1. Eu₅Rh₂ in C2/c, #15: r²SCAN+rVV10 rigidity modulus 16 GPa, Young's modulus of elasticity 43 GPa
2. Rb2AgCdBr5 in Cmc21: HSE06 hybrid DFT theoretical E_gap 3.13 eV
3. RbTlHfSe₃ in P2₁/m, #11: r²SCAN+rVV10 ΔHf -1.30 eV per atom
4. BaLa2O2N in P-3m1, (01-12) surface: r²SCAN+rVV10 surface energy σ 0.81 J m-2
5. CaSb₂ in P2₁/m, #11: PBEsol+SOC ωp (E ∥ a) 5.6 eV, plasma frequency along the b axis 1.8 eV, ħω_p,c 4.9 eV
6. SrPd₂Si₂ in I4/mmm, #139: r2SCAN meta-GGA 4d-projected electron count per Pd site in the occupied bands 9.3, barycentre of the filled part of the Pd 4d band referenced to the Fermi energy -3.75 eV, 3p-projected electron count per Si site in the occupied bands 3.1, barycentre of the filled part of the Si 3p band referenced to the Fermi energy -3.19 eV
7. Cu₃PO₄ in I-42m, #121, conduction-band electrons: r²SCAN+SOC (remark: The undoped crystal's own electrons and holes change the coefficient by 10 μV/K or more up to 10²⁰ per cm³ at 300 K, up to 10²⁰ at 600 K and up to 10²⁰ at 900 K, and the second set's often at heavier doping and lower temperature too. Those values hang on the overlap, and on giving electrons and holes the same relaxation time. r2SCAN can close a real gap. HSE06 gives these bands a gap of 1.26 eV) S (900 K, doping 1e+18 cm⁻³) -49 μV/K, S (900 K, doping 1e+19 cm⁻³) -49 μV/K, S (900 K, doping 1e+20 cm⁻³) -51 μV/K, S (900 K, doping 1e+21 cm⁻³) -47 μV/K
8. ordered Ir₂Ge₀.₅Si₀.₅ in P4/mmm, #123: rev-vdW-DF2 average DOS within approximately ±0.2 eV of the Fermi level 0.882 states/eV per atom
9. Li₂In₂GeS₆ in Cc, #9: r2SCAN meta-GGA Ge-site Vzz 0.71 ×10²¹ V/m², electric field gradient asymmetry η at the germanium nucleus 0.15, absolute value of eQV_zz/h at the germanium nucleus 3.37 MHz, highest Ge NQR frequency 0.560 MHz
10. PdGa2Al in Cmcm: r2SCAN meta-GGA interband contribution to ε2 at 0.5 eV 38, interband contribution to ε2 at 0.75 eV 44, interband contribution to ε2 at 1 eV 39, interband contribution to ε2 at 1.25 eV 36, interband contribution to ε2 at 1.5 eV 36, interband contribution to ε2 at 2 eV 36
11. Na2UN3 in C2/m: HSE06 hybrid DFT theoretical E_gap 0.98 eV
12. CsKPuCl₆ in P-31c, #163: r²SCAN+rVV10 shifted to the HSE06 gap energy at which direct absorption first reaches 1 per micrometre 3.74 eV, theoretical energy difference ΔE (absorption onset minus band gap) 0.78 eV, energy at which direct absorption first reaches 10 per micrometre 4.13 eV, α_dir(589 nm) 0.00 per μm, ideal solar cell efficiency for a 0.5 μm thick absorber with direct absorption only 1.2 %
13. Ca2TiTaO6 in P21/m: r2SCAN meta-GGA volume 11.8 Å^3/atom
14. Ge3Sb4O12 in I-43d: r2SCAN meta-GGA phonon free energy at 50 K 66 meV/atom, phonon free energy at 100 K 63 meV/atom, phonon free energy at 200 K 52 meV/atom, phonon free energy at 298 K 32 meV/atom, phonon free energy at 600 K -63 meV/atom, phonon free energy at 1000 K -244 meV/atom
15. CaScRh₄ in F-43m, #216: r2SCAN meta-GGA Ca 3d PDOS at EF (states/eV/Ca atom) 0.11, Sc 3d PDOS at EF (states/eV/Sc atom) 0.26, Rh 4d PDOS at EF (states/eV/Rh atom) 0.80
16. AsSe in R-3m, #166: r²SCAN+rVV10 volume 21.1 Å^3/atom; vs expt.: AsSe (P21/c): volume 26.68 Å³/atom (diffraction)
17. BaHfN₂(001) deposited on BaZrO₃(100): r²SCAN+rVV10 work of separation W_sep 2.97 J m-2, minimum atom–atom distance between film and substrate 2.20 Å, potential step due to the interface dipole -2.06 eV
18. alpha-Ca₃Al₂N₄(0 1 0), terminated by N over CaAl, from the bulk band edges: r2SCAN meta-GGA VBM depth below vacuum 3.42 eV
19. SrPt₂InSn in P4/nmm, #129: r2SCAN meta-GGA ωp 4.85 eV, root-mean-square Fermi velocity 6.30 ×10⁵ m/s, ρλ 13.7 ×10⁻¹⁶ Ω m², ωp,min 4.01 eV, largest intraband plasma frequency 5.22 eV, best-axis ρλ 11.6 ×10⁻¹⁶ Ω m²
20. KMgP in P6₃/mmc, #194: AFQMC on cohesion (with the RPA's size correction) E_coh (AFQMC) 2.62 eV per atom, proportion of the cohesion energy arising from correlation effects 43 %
21. TlBiO2 in C2/c: HSE06 hybrid DFT theoretical minimum direct band gap 2.77 eV, theoretical electronic band gap Eg with SOC included 1.70 eV, theoretical spin-orbit-corrected direct band-gap energy 2.71 eV
22. Cs₂LiSb in Cmcm, #63, phosphorus substituting for antimony, 1 in every 8 substituted: HSE06 hybrid DFT theoretical width of the largest electronic gap close to EF 1.481 eV, theoretical energy of the lowest unoccupied state relative to the highest occupied state 1.481 eV
23. Ni₃Pt₄B₂ in C2/m, #12: r2SCAN meta-GGA minimum nickel–boron bond distance d_min 1.98 Å, minimum platinum–boron bond distance d_min 2.18 Å
24. Sr2CoIr in R3m: r²SCAN+rVV10 layer thickness between outermost atomic planes 4.09 Å, monolayer strain on release from the crystal 1.2 %, center-to-center distance between adjacent layers in the bulk 8.24 Å, shortest interlayer contact 4.65 Å
25. MgCu₂GeSe₄ in I-42m, #121, under uniaxial strain of +3% in the [001] direction, other dimensions fixed: GGA-PBEsol (remark: without LO-TO splitting) highest phonon wavenumber at q = 0 (without LO–TO splitting) 279 cm-1
26. Sn₃Si₈C₃ in Cm, #8, gallium substituting for tin (site 2 of 3), 1 in every 9 substituted: HSE06 hybrid DFT (remark: doubtful: the cells may differ in a second way, such as a distortion that only some of them made, so their differences needn't come from the stated change) average DOS within approximately ±0.4 eV of the Fermi level 0.134 states/eV per atom
27. Sr6V9O2S22 in P-1: r²SCAN+SOC magnetic polarization J (spin only) 0.16 T
28. La3Pd3Cu2 in Cmcm: r2SCAN meta-GGA mean Bader basin volume V_Bader of La 23.0 Å³, mean Bader basin volume V_Bader of Pd 25.0 Å³, mean Bader basin volume V_Bader of Cu 17.7 Å³
29. BaSiN₂ in Cmce, #64, nitrogen self-interstitial, at the chemical potential limit most favorable to the defect: r²SCAN with HSE06 band edges E_form at the VBM (q = +3) 3.45 eV, E_form at the VBM (q = +2) 2.67 eV, E_form at the VBM (q = 0) 3.60 eV, E_form at the VBM (q = -1) 5.42 eV, E_form at the VBM (q = -2) 8.90 eV
30. Ba₂AlSiP in P2₁/m, #11: r²SCAN+rVV10 electron density-of-states effective mass 1.6 m0, effective conduction band density of states (300 K) 5e+19 per cm³, energy separation to the next conduction band 0.00 eV, effective mass of a hole (m*h) 0.34 m0, hole density-of-states effective mass 0.81 m0, valence-band effective DOS at room temperature 1.8e+19 per cm³
31. TiPd₅Ag₂ in I4/mmm, #139: r2SCAN meta-GGA interband contribution to ε2 at 0.5 eV 51, interband contribution to ε2 at 0.75 eV 51, interband contribution to ε2 at 1 eV 59, interband contribution to ε2 at 1.25 eV 45, interband contribution to ε2 at 1.5 eV 37, interband contribution to ε2 at 2 eV 45
32. YScO₃(100) deposited on Si(110): r²SCAN+rVV10 work of separation W_sep 1.53 J m-2, minimum atom–atom distance between film and substrate 1.73 Å, potential step due to the interface dipole -2.77 eV